DFT results

We ran r²SCAN+rVV10 on ZrLaAs in #139 and found that its density is 6.84 g/cm³, its energy above competing phases is 75 meV/atom and its states at Fermi level is 0.57 per eV per atom.

We ran r²SCAN+U+rVV10 on InFeZnO4 in #10 and found that its formation energy is -1.8 eV/atom.

When Zn4Cu2PdCa2 in #12 is calculated with PET-OMat, the rise of pressure for each kelvin at fixed volume and 300 K by a learned potential is 4.05 MPa/K.

We ran PBEsol on AlB2-type ScB2 in P6/mmm (+0.75% shear strain between [11-20] and [1-100]) and found that its electron-phonon coupling constant λ is 0.303 and its electrons' mean free path at 300 K is 13.81 nm.

When Nb2TiVO8 in Cm is calculated with LDA, the formation energy is -2.9 eV/atom.

We ran PBE+D3(BJ) on a sheet of TaS2 in #166 (3-layer slab) and found that its cleavage energy is 0.6 J/m2.

When ordered HgS0.5Se0.5 in #115 (under biaxial strain of +1% in the (001) plane, other dimensions fixed) is calculated with PBE, the lowest optical phonon at the zone centre (negative if imaginary) is 23.10 cm⁻¹.

We ran r²SCAN+rVV10 on YBiCl6 in Amm2 and found that its net magnetic moment is 0.0 μB/atom.

When HgTl2SiS4 in #121 is calculated with HSE06, the calculated least direct gap is 1.83 eV, the calculated band gap with spin-orbit coupling is 1.56 eV, the density is 6.27 g/cm³ and the energy above competing phases is 41 meV/atom.

We ran r2SCAN on Pb2GeSiO6 in P21/m and found that its volume is 16 Å³/atom.

We ran r²SCAN+D4 on LiGeI3 in R3m and found that its formation energy is -0.7 eV/atom.

When ScCuSiH in P-6m2 is calculated with PBEsol, the formation energy is -0.5 eV/atom.

When PdSeS in Cc is calculated with r²SCAN+rVV10, the exfoliation energy is 23.3 meV/Å².

When CdTe (under biaxial strain of +1.5% in the (111) plane) is calculated with PBEsol, the volume is 34 Å³/atom. As measured, unstrained CdTe (F-43m) has a volume of 34.01 Å³/atom (diffraction).

We ran derived from perturbation theory for the dielectric response (r²SCAN) on molybdenite (MoS2) in #194 and found that its largest principal refractive index is 3.84 and its mean Born charge of Mo is -0.70 e.

When SrTlCs2Br5 in #36 is calculated with r2SCAN, the density is 4.19 g/cm³, the energy above competing phases is 47 meV/atom and the cohesive energy is 3.22 eV/atom.